Ca₂Pt₄Al₃Sn (space group P-4m2, tetragonal) by DFT-r2SCAN → wavelength (dip in reflectance) 540 nm, reflectance (dip in reflectance) 58 %
Rb2UOCl5 (space group I4mm) by r2SCAN+U → mean Bader charge (Rb) 0.90 e, mean Bader charge (U) 2.59 e, mean Bader charge (O) -0.98 e, mean Bader charge (Cl) -0.68 e
Mg₄HgO₅ (space group C2/m, monoclinic) by SG4 → mean electron mass 0.28 electron masses
Sc₄Ru₂CuZn (space group R-3m, rhombohedral) by DFT-r2SCAN → nearest neighbours (Sc–Cu) 2.76 Å, nearest neighbours (Sc–Ru) 2.78 Å, nearest neighbours (Sc–Zn) 2.81 Å
AgCd₂GaTe₄ (space group I-42m, tetragonal) by r2SCAN+rVV10 → mean phonon frequency (Ag) 77 cm-1, mean phonon frequency (Cd) 96 cm-1, mean phonon frequency (Ga) 161 cm-1, mean phonon frequency (Te) 110 cm-1
Lu₂AgP₂O (space group C2/m, monoclinic) by DFT-PBEsol (remark: without LO-TO splitting) → top optical phonon 486 cm⁻¹
Ni₃Sn₄ (space group C2/m, monoclinic), temp. 600 K by DFT-r2SCAN → frequency below which heat is carried (50%) 54 cm-1, frequency below which heat is carried (90%) 120 cm-1
Na₂Se₂ (space group P6₃/mmc, hexagonal), holes by HSE06+SOC → Seebeck coefficient at 900 K (doping 1e+18 per cm³) 741 μV/K, Seebeck coefficient at 900 K (doping 1e+19 per cm³) 547 μV/K, Seebeck coefficient at 900 K (doping 1e+20 per cm³) 354 μV/K, Seebeck coefficient at 900 K (doping 1e+21 per cm³) 180 μV/K
Fe11B3 (space group Fm-3m), (111) surface by RPBE → adsorption energy of whole N2 in RPBE -0.36 eV
Ba2Pd6BP (space group R-3m) by DFT-r2SCAN → bulk modulus 103 GPa
K₃Ce₃PuO₈ (space group R-3m, rhombohedral) by r2SCAN+U shifted to the HSE06 gap → calculated onset above band gap 0.00 eV, onset of direct absorption at 10 per μm 2.14 eV, direct absorption at 589 nm 0.62 per μm, efficiency of an ideal solar cell 0.5 μm thick by direct absorption 12.6 %
KScP₄O₁₂ (space group C2/c, monoclinic) by the Bethe-Salpeter equation (on r2SCAN's bands) → binding energy of the lowest singlet exciton by the Bethe-Salpeter equation 1.644 eV, height of the lowest singlet exciton above the lowest triplet 23.5 meV, separation of the lowest singlet from the first that isn't dark 0.000 meV
CuPd (110)/YVO₄ (100) (zircon type) by r2SCAN+rVV10 with HSE06 band edges → electron barrier 0.63 eV
Zr₂FePd (space group P4/mmm, tetragonal) by DFT-r2SCAN → density of states within about 0.4 eV of the Fermi level 0.797 states/eV per atom, spin polarisation near the Fermi level -1.57 %, largest spin moment on one atom 1.967 μB
Ba₂AuSnSe₅ (space group Cmc2₁, orthorhombic) by r2SCAN+rVV10 → field gradient Vzz (Sn) -6.79 ×10²¹ V/m², field gradient's asymmetry (Sn) 0.34
Dy4MgRh (space group F-43m) by DFT-r2SCAN → mean Bader charge (Dy) 0.78 e, mean Bader charge (Rh) -2.40 e
hcp Au (space group P6₃/mmc, hexagonal), substitutional copper atom, 1/36 substitution by optB86b-vdW (remark: doubtful) → density of states within about 0.4 eV of the Fermi level 0.323 states/eV per atom
MnCo4Ga5 (space group P4/mmm), (101) surface, ending in CoGa over CoGa and MnGa by DFT-r2SCAN → moment within spheres of topmost atoms (Co) 1.61 μB, moment within spheres of topmost atoms (Mn) 3.64 μB
Zr₂TiAu (space group P4₂/mmc, tetragonal) by DFT-r2SCAN → nearest neighbours (Zr–Zr) 2.64 Å, nearest neighbours (Ti–Ti) 2.71 Å, nearest neighbours (Ti–Au) 3.01 Å
CaAl₂SiO₆ (space group P2₁/c, monoclinic) by DFT-r2SCAN → nearest neighbours (Si–O) 1.60 Å, nearest neighbours (Al–O) 1.72 Å, nearest neighbours (Ca–O) 2.32 Å
Mn₂FeRh₂Pd₂Pb (space group Pmmn, orthorhombic), (001) slab by DFT-r2SCAN → surface energy 0.73 J/m²
Ag₂PtBr₅ (space group Cmcm, orthorhombic) by r2SCAN+rVV10 → unscreened plasma energy of free electrons 2.69 eV, least unscreened plasma energy over polarisations 0.18 eV, lowest plasmon 2.33 eV, interband onset 1.32 eV, width of clear window above plasmon 1.24 eV, sunlight absorbed by an opaque piece 67 %
MnSnF6 (space group P-1) by PET-OMat-S (machine-learned potential) → volume 16.1 Å³ per atom [measured: MnSnF6 (R-3): volume = 14.93 Å³/atom (diffraction)]
Ga₂SiO₅ (space group P-1, triclinic) by DFT-r2SCAN → bulk modulus 171 GPa